First-principles data

formula & space group & system & experiment & method & remark & result \\
\hline
C9H9N3O2S2 & P-1, #2 & - & - & r²SCAN+rVV10 & - & E_f -0.1 eV per atom \\
PdNiTe3 & Cmc21, #36 & - & - & r2SCAN meta-GGA & - & electric field gradient (EFG) Vzz at nickel nuclei -1.14 ×10²¹ V/m²; Ni quadrupolar asymmetry parameter ηQ 0.83; modulus of the nickel nuclear quadrupole coupling e²Qq/h 4.46 MHz; highest ν_NQR(Ni) 2.47 MHz; electric field gradient (EFG) Vzz at palladium nuclei -3.03 ×10²¹ V/m²; Pd quadrupolar asymmetry parameter ηQ 0.72 \\
Co2EuAs2 & I4/mmm, #139 & - & bulk modulus = 48 GPa (powder, synchrotron XRD in a diamond anvil cell) & r2SCAN meta-GGA & - & shear modulus μ 54.2 GPa; Young's modulus (Y) 134 GPa; Poisson ratio 0.24; calculated density 8.29 g/cm^3; bulk modulus 81.9 GPa; universal anisotropy index A^U 1.0 \\
CuIr8Y3 & R3m, #160 & - & - & r2SCAN meta-GGA & - & density of states at the Fermi energy including spin-orbit interaction 0.89 per eV per atom; cohesive energy with SOC 6.19 eV per atom \\
Mg3PtO2(BO3)2 & C2/m & holes & - & r²SCAN + SOC & - & thermoelectric power at room temperature and a carrier density of 1e+18 cm⁻³ 672 μV/K; thermoelectric power at room temperature and a carrier density of 1e+19 cm⁻³ 474 μV/K; thermoelectric power at room temperature and a carrier density of 1e+20 cm⁻³ 278 μV/K; thermoelectric power at room temperature and a carrier density of 1e+21 cm⁻³ 110 μV/K \\
CsBa2MoF8 & P2/m & - & - & r²SCAN+U shifted to the HSE06 gap & - & refractive index n at 25° from [100] (λ = 589 nm) 1.56; RI at 589 nm (34° from the c axis) 1.59; index of refraction along b at a wavelength of 589 nm 1.60 \\
(101) HfCrAgS4 surface & Imma, #74 & half a layer of Cr termination above Ag, from the bulk band edges & - & HSE06 hybrid DFT & - & surface electron affinity (EA) 3.6 eV \\
Ca2Ir3Sn & R-3m & 119Sn Mössbauer spectrum & - & r2SCAN meta-GGA & - & Sn Mössbauer shift δ (w.r.t. CaSnO3 or SnO2) 1.46 mm/s; Sn quadrupole splitting 0.87 mm/s; electric field gradient (EFG) Vzz at tin nuclei -10.5 ×10²¹ V/m²; Sn quadrupolar asymmetry parameter ηQ 0.00 \\
CaNiSe2 & Cmcm & - & - & HSE06 hybrid DFT & doubtful & theoretical minimum vertical band gap 0.722 eV \\
VW3Cr2B4 & Amm2 & - & - & r2SCAN meta-GGA & - & imaginary part of the interband dielectric function at 0.5 eV 92; imaginary part of the interband dielectric function at 0.75 eV 75; imaginary part of the interband dielectric function at 1 eV 54; imaginary part of the interband dielectric function at 1.25 eV 42; imaginary part of the interband dielectric function at 1.5 eV 28; imaginary part of the interband dielectric function at 2 eV 20 \\
PdSiS3 & C2/m & - & - & r²SCAN+rVV10 shifted to the HSE06 gap & - & refractive index n at 7° from [100] (λ = 589 nm) 2.40; 589 nm index of refraction with vibration direction nearly normal to (001) 2.99; index of refraction along b at a wavelength of 589 nm 3.00 \\
SnAlCuSe4 & I-4, #82 & n-type conduction & - & r²SCAN + SOC & The undoped crystal's own electrons and holes change the coefficient by 10 μV/K or more up to 10¹⁸ per cm³ at 900 K, and the second set's often at heavier doping and lower temperature too. Those values hang on the gap, and on giving electrons and holes the same relaxation time. r2SCAN usually makes a gap too narrow. HSE06 gives these bands a gap of 1.52 eV & maximum PF/τ at room temperature 7.0 ×10¹⁰ W/(m K² s); maximum PF/τ at 600 K 21 ×10¹⁰ W/(m K² s); maximum PF/τ at 900 K 36 ×10¹⁰ W/(m K² s) \\
ordered Hf0.5Zr0.5Cr2 & F-43m, #216 & - & - & r2SCAN meta-GGA & - & mean density of states in a window of roughly ±0.4 eV centred on EF 0.710 states/eV per atom \\
AlZn2Sr5 & I4/mcm, #140 & - & - & r2SCAN meta-GGA & - & bulk elastic modulus 24 GPa \\
Al5As3S3 & Pmm2 & As vacancy, site 1c at 0.5 0 0.26 & - & HSE06 hybrid DFT & further charges may be stable & transition level ε(3+/+) measured from the VBM 0.07 eV; transition level ε(3+/+) measured down from the CBM 2.23 eV; transition level ε(+/-) measured from the VBM 1.06 eV; transition level ε(+/-) measured down from the CBM 1.24 eV \\
Ni2YSi2 & I4/mmm, #139 & - & - & DFT (PBEsol) & - & bulk elastic modulus 149 GPa \\
Zn2Zr6Sc & C2/m, #12 & - & - & r2SCAN meta-GGA & - & 450 nm reflectance 56 %; 550 nm reflectance 56 %; 633 nm reflectance 59 %; 650 nm reflectance 59 % \\
β-SiC & - & Al substitutional on Si complexed with the Si vacancy & - & r2SCAN meta-GGA & Al_Si–v_Si can rearrange into a lower defect; v_Si can rearrange into a lower defect & binding energy (positive means attraction) for Al_Si[-] + V_Si[-] -> (Al_Si-V_Si)[2-] -0.53 eV \\
P4mm barium titanate (100)/Pnma BiCuS2 (001) & - & - & - & r²SCAN+rVV10 & - & ideal work of separation 0.591 J m-2; minimum atom–atom distance between film and substrate 1.93 Å; interfacial dipole -2.18 eV \\
ScYCs2Te4 & P-3m1, #164 & - & - & DFT (PBEsol) & without LO-TO splitting & top zone-centre optical mode 224 cm⁻¹ \\
Li4O3H3Cl & P21/m, #11 & n-type conduction & - & r²SCAN + SOC & - & maximum PF/τ at room temperature 3.3 ×10¹⁰ W/(m K² s); maximum PF/τ at 600 K 9.0 ×10¹⁰ W/(m K² s); maximum PF/τ at 900 K 16 ×10¹⁰ W/(m K² s) \\
kesterite SnZnCu2Se4 & I-4, #82 & Cu vacancy, site 2a at 0 0 0 & - & HSE06 hybrid DFT & - & transition level ε(0/-) measured from the VBM 0.03 eV; transition level ε(0/-) measured down from the CBM 0.96 eV \\
AlLaSi & P-6m2, #187 & - & - & r2SCAN meta-GGA & - & average atomic basin volume of lanthanum from Bader analysis 23.9 Å³; average atomic basin volume of aluminum from Bader analysis 13.4 Å³; average atomic basin volume of silicon from Bader analysis 32.1 Å³ \\
Cr2PbTl2O8 & R-3m, #166 & n-type conduction & - & r²SCAN + SOC & - & thermoelectric power at room temperature and a carrier density of 1e+18 cm⁻³ -597 μV/K; thermoelectric power at room temperature and a carrier density of 1e+19 cm⁻³ -399 μV/K; thermoelectric power at room temperature and a carrier density of 1e+20 cm⁻³ -203 μV/K; thermoelectric power at room temperature and a carrier density of 1e+21 cm⁻³ -45 μV/K \\
Ga7Ir4Ca3 & C2/m, #12 & - & - & r2SCAN meta-GGA & - & lightness (L*) 80; CIELAB a* (+ red, − green) 3; CIELAB b* 1; colour coordinate C* (CIELAB) 3 \\
Cu6As4S9 & P1, #1 & - & - & r²SCAN shifted to the HSE06 gap & - & theoretical absorption onset relative to the band gap 0.29 eV; direct-transition absorption onset at α = 10 × 10⁴ cm⁻¹ 1.75 eV; α_dir(589 nm) 27 per μm; maximum theoretical PV efficiency for a 0.5-micrometer-thick absorber (direct absorption only) 27.3 % \\
CaV2P4O14 & P-1, #2 & - & - & r²SCAN+U & - & hole effective mass along [1−1−1] 6.0 m_e; effective mass of holes at an angle of 20° to [110] 29 m_e; effective mass of holes at an angle of 25° to [1−11] 42 m_e \\
ZnCdAs4 & P2/m & - & - & r2SCAN meta-GGA & - & cell volume per atom 21 Å3/atom \\
PuPtMgO6 & P-31c, #163 & - & - & r2SCAN meta-GGA & - & conduction-band effective mass parallel to the ab plane 22 m_e \\
Bi2OSe2 & Cmc21, #36 & - & - & r²SCAN and r²SCAN+rVV10 & - & optical permittivity ε_opt 12.2; ionic dielectric constant 52.8; refractive index 3.50; n_max − n_min 0.475; below-bandgap Fresnel reflectance 0.308; αe 23.1 Å³ per formula unit \\
ZnTi2Hf & P4/mmm, #123 & - & - & r2SCAN meta-GGA & - & density of states at the Fermi energy including spin-orbit interaction 0.76 per eV per atom; cohesive energy with SOC 4.29 eV per atom \\
HfBi2Sb & Cmc21 & - & - & r2SCAN meta-GGA & - & unit-cell parameter a 4.086 Å; b lattice parameter 10.75 Å; unit-cell parameter c 9.775 Å; calculated density 11.11 g/cm^3; mean NN distance 3.031 Å \\